compound & space group & system & method & remark & result & experiment \\
\hline
alpha-silicon nitride & - & - & r²SCAN & - & volume per atom 10 Å³ per atom & volume = 10.49 Å³/atom (diffraction) \\
Mg2ZnIrO6 & R3 & - & r²SCAN & - & rate of change of the band gap with pressure -4.7 meV/GPa; theoretical band gap volume deformation potential 0.68 eV; theoretical dE_g^dir/d ln V 1.56 eV; d(log moment)/d(log volume) 0.26; bulk modulus (K) 146 GPa & - \\
Pb4O(BO3)(PO4) & P21/c & - & HSE06 & - & theoretical electronic band gap 3.9 eV & - \\
Nb9 Ta2 & C2/m & - & r²SCAN & - & G 32.3 GPa; Young's modulus E 91.5 GPa; Poisson's coefficient ν 0.42; crystal density 10 g cm⁻³; bulk modulus (K) 180 GPa; universal anisotropy factor A$_{U}$ 1.2 & - \\
Al2 Ga1 N3 & Cc & native Al interstitial (Al$_{\mathrm{i}}$) & r2SCAN with HSE06 band edges & - & ZPL energy for hole capture by the +1 charge state 3.32 eV; lattice relaxation energy for hole capture by the +1 charge state 0.90 eV; mean phonon energy ħω for hole capture at q = +1 71 meV; lower limit on the Huang–Rhys factor for hole capture by a center of charge +1 12.6; ΔE$_{b}$ (classical, nonradiative hole capture, q = +1) 1.64 eV; PL band maximum ħω_max for radiative capture of a VBM hole in charge state +1 2.43 eV & - \\
P-3m1 CaMg2As2(10-11) on Pm-3m BaSnO3(100), fit 2 & - & - & r2SCAN+rVV10 & - & separation work 1.76 J/m2; minimum atom–atom distance between film and substrate 2.02 Å; interfacial dipole -0.294 eV & - \\
YCoRh2C & P4/mmm & - & r²SCAN & - & bulk resistivity times mean free path along the axis where the product is largest 46.5 ×10⁻¹⁶ Ω m² & - \\
C$_{5}$H$_{12}$F$_{5}$N$_{2}$P & Cc & - & HSE06 & - & theoretical minimum direct energy gap 5.02 eV; theoretical SOC-corrected band gap 4.94 eV & - \\
Ag2 Bi1 Cl6 K1 & R3 & - & r2SCAN+rVV10 & - & zz component of the K electric-field-gradient tensor in its principal axis system 0.83 ×10²¹ V/m²; electric field gradient asymmetry η at the potassium nucleus 0.00; magnitude of the K quadrupole coupling constant 1.21 MHz; highest ν$_{NQR}$(K) 0.604 MHz; zz component of the Bi electric-field-gradient tensor in its principal axis system -2.18 ×10²¹ V/m²; electric field gradient asymmetry η at the bismuth nucleus 0.00 & - \\
theta-alumina & C2/m & vacancy–Si complex (v$_{\mathrm{Al}}$–Si$_{\mathrm{Al}}$) & PBE0 & the host may rearrange around Si_Al–v_Al(+1); the host may rearrange around Si_Al–v_Al(0) & (1+/0) CTL above the VBM 1.02 eV & - \\
Ga1 Tb1 & Cmcm & - & r²SCAN & - & shortest Ga–Ga distance 2.60 Å; shortest Tb–Ga distance 3.06 Å & - \\
C$_{8}$H$_{18}$N$_{2}$NiO$_{6}$ & P2$_{1}$ & - & r2SCAN+rVV10 & - & m$_{h}$* (∥ b) 14 m₀; hole mass 17° off [10$\bar{1}$] 14 m₀; hole mass 12° off [101] 35 m₀ & - \\